DFT results

compound, space group, system, method, remark, result, expt.
Ca1 Cl6 Na1 U1, #163, -, r²SCAN+U, -, total magnetic moment per atom 0.33 μ_B/atom, -
Co1 La4 Pd1, #15, -, r2SCAN, -, La 5d contribution to N(EF) in states per eV per La atom 1.15; La 4f contribution to N(EF) in states per eV per La atom 0.11; Co 3d contribution to N(EF) in states per eV per Co atom 0.40; Pd 4d contribution to N(EF) in states per eV per Pd atom 0.12, -
Ag2ZnGa, Imm2, -, r2SCAN, -, density of states at the Fermi level 0.25 per eV per atom, -
SmPdZn, P-62m, -, r2SCAN, -, density of states at the Fermi level 0.66 per eV per atom, -
Nd1 O6 Pu1 Rb2, #225, -, r2SCAN, 4f levels left out, E_above_hull 0.0 meV atom⁻¹; mass density 6.52 g cm⁻³; total magnetic moment without the 4f contribution 0.00 μB per formula unit, -
SnBrI3, P21, at 3 GPa, PET-OMAD-S+D3(BJ) (machine-learned potential), -, minimum optical phonon frequency ω_min at the Γ point (imaginary modes negative) 17.59 1/cm, -
Al1 Ba2 Sn2, #12, -, r2SCAN, -, mean net atomic charge of Ba from Bader analysis 1.22 e; mean net atomic charge of Al from Bader analysis 0.74 e; mean net atomic charge of Sn from Bader analysis -1.59 e, -
Ba3 La1 O4, #12, "(001) biaxial strain, ε∥ = -4.5%, ε⊥ = 0", HSE06, -, electronic density of states near the Fermi level (within about 0.2 eV) 0.198 states/eV per atom; strain energy per atom 56.81 meV atom⁻¹; direction-averaged in-plane stress σip (positive for tension) -11.53 GPa, -
Al4 Co1 Ni4 Ti1, #8, "(010) facet, 4.1 Å thick", r²SCAN+rVV10, -, surface energy γ 2.12 J m-2, -
Pb5 S5 Se1 Sn1, #156, "(0001) biaxial strain, ε = +1.2%", PET-MAD-S 1.6 (machine-learned potential), -, minimum optical phonon frequency ω_min at the Γ point (imaginary modes negative) 18.14 1/cm, -
2H-BaMnO3, P63/mmc, -, r²SCAN+U, -, cell volume per atom 13.7 Å3/atom, volume = 13.54 Å³/atom (diffraction)
ordered Sc0.25Al0.75N, #8, -, HSE06, -, computed Eg^dir 5.09 eV, -
Cd1 Gd2 Pd2, #127, -, r2SCAN, -, heat of formation -0.77 eV atom⁻¹, -
Pnma PdSi(101) on F-43m GaAs(110), -, -, r²SCAN+rVV10, -, minimum interfacial distance 2.47 Å; interfacial dipole energy 0.0527 eV, -
Ge2 Ni2 Pr1, #139, -, r2SCAN, -, color coordinate L* 68; a* value 0.00; yellowness (b*) -2; C* 2, -
CsNa2SbBr6, R3, -, r²SCAN+rVV10, -, E_above_hull 59 meV atom⁻¹; cohesion energy 2.85 eV atom⁻¹; mass density 3.85 g cm⁻³; energy of formation including the spin-orbit interaction -1.373 eV atom⁻¹, -